First-principles data

formula; symmetry; system; theory; result; experimental value
As2 Hf1 Si2 Zr1; P4mm; -; hybrid DFT (HSE06); calculated band gap 0.00 eV; -
O8 Sb3 Ta1; Pc; -; r2SCAN shifted to the HSE06 gap; "refractive index at 589 nm (along a) 2.18; refractive index at 589 nm (perpendicular to the ab plane) 2.27; refractive index at 589 nm (along b) 2.30"; -
C₄H₁₄CdCl₂N₂O₅S; P2₁; -; r2SCAN+rVV10; "shear modulus 11.3 GPa; Young's modulus 29.9 GPa; Poisson ratio 0.32; density 2.26 g/cm³; hydrostatic bulk modulus 26.9 GPa; universal anisotropy index 0.77"; -
La3 O6 Y1; R3̄; nitrogen-on-oxygen substitution, 18f site at (0.03, 0.21, 0.41); r2SCAN with HSE06 band edges; "transition level above valence band (+2/0) 1.57 eV; transition level below conduction band (+2/0) 3.81 eV; transition level above valence band (0/-1) 2.27 eV; transition level below conduction band (0/-1) 3.11 eV"; -
orthorhombic alpha-copper thiocyanate; -; -; AM05; "lattice constant a 6.582 Å; lattice constant b 10.916 Å; lattice constant c 7.145 Å"; a = 6.662, b = 10.994, c = 7.224 Å (diffraction, on the paper's own axes)
Hf1 Ir5 Ta4; P4/mmm; -; DFT (r2SCAN); "reflectance (450 nm) 54 %; reflectance (550 nm) 49 %; reflectance (633 nm) 43 %; reflectance (650 nm) 41 %"; -
Y2CrIr3; R-3m; -; DFT (r2SCAN); sizes of spin moments (with spin-orbit coupling, Cr) 2.46 μB; -
Zn3Mn3O8; C2/m; -; r2SCAN+U; "electrons per atom (filled shells, Zn 3d) 9.9; band centre from the valence band top (filled shells, Zn 3d) -5.80 eV; electrons per atom (filled shells, Mn 3d) 4.9; band centre from the valence band top (filled shells, Mn 3d) -4.65 eV; electrons per atom (filled shells, O 2p) 5.2; band centre from the valence band top (filled shells, O 2p) -4.39 eV"; -
Hf1 In1 Zn1 Zr1; I4/mmm; at 5 GPa; hybrid DFT (HSE06); lowest optical phonon at the zone centre (negative if imaginary) 81.31 cm⁻¹; -
MgHgSe2; R3m; electrons; HSE06 + spin-orbit coupling; "Seebeck coefficient at 300 K (doping 1e+18 per cm³) -207 μV/K; Seebeck coefficient at 300 K (doping 1e+19 per cm³) -69 μV/K"; -
Li2ZnCl4; Fd-3m; -; DFT (r2SCAN); mean electron effective mass 0.44 electron masses; -
Ba2Ir3O9; I23; -; DFT (r2SCAN); strain at the best simple match to SrTiO3(001) 10.2 %; -
Ba1 Na1 Nb2 O6 (110) surface; P4/mmm; -; DFT (r2SCAN); surface energy 1.08 J/m²; -
Ga1 Na1 Te2; I4/mcm; -; r2SCAN+rVV10; net magnetic moment 0.00 μB per atom; -
YAg8; I4/mmm; (301) surface; DFT (r2SCAN); surface energy 0.87 J/m²; -
Al1 Fe4 Ga1 Ta2; P4/mmm; temperature: 300; DFT (r2SCAN); lattice thermal conductivity along c at 300 K by the Boltzmann equation in r2SCAN 24.20 W/(m K); -
tetragonal SnO₂(101) covered by hexagonal MgTe(101̄0), fit 2; -; -; r2SCAN+rVV10; "work of separation 1.27 J/m²; shortest distance across 1.94 Å; interface dipole -0.169 eV"; -
Y₂SiO₅ (yttrium monosilicate); Pnma; -; DFT (r2SCAN); "mean phonon frequency (Y) 194 cm-1; mean phonon frequency (Si) 495 cm-1; mean phonon frequency (O) 466 cm-1"; -
Br1 Cl1 Eu1; Pnma; -; r2SCAN+rVV10 shifted to the HSE06 gap; "refractive index at long wavelengths 1.91; electronic permittivity 3.63; refractive index at 589 nm 1.95; birefringence at long wavelengths 0.012; birefringence at 589 nm 0.015; Abbe number 27"; -
Hf1 Ir2 Ru1; P4/mmm; -; DFT (r2SCAN); volume 15.2 Å³ per atom; -
B2 Bi1 Lu1 O6; R3̄; tin-on-bismuth substitution; r2SCAN with HSE06 band edges; "zero phonon line (electron capture at charge 0) 2.79 eV; relaxation energy (electron capture at charge 0) 1.44 eV; mean phonon energy (electron capture at charge 0) 66 meV; lower bound on the Huang Rhys factor (electron capture at charge 0) 22.0; classical barrier to nonradiative capture (electron capture at charge 0) 0.32 eV; emission peak if radiative (electron capture at charge 0) 1.35 eV"; -
Ca3Bi2Te6; P2/m; -; r2SCAN+rVV10; bulk modulus 32 GPa; -
MgGa₂Se₄ (magnesium gallium selenide); P4̄2m; -; r2SCAN+rVV10; "energy above hull 17 meV/atom; cohesive energy 3.58 eV/atom; density 4.56 g/cm³"; -
Ag6 Al1 Ca12; Im3̄; -; DFT (r2SCAN); "nearest neighbours (Ag–Ag) 2.73 Å; nearest neighbours (Ca–Ag) 2.96 Å; nearest neighbours (Ca–Al) 3.59 Å"; -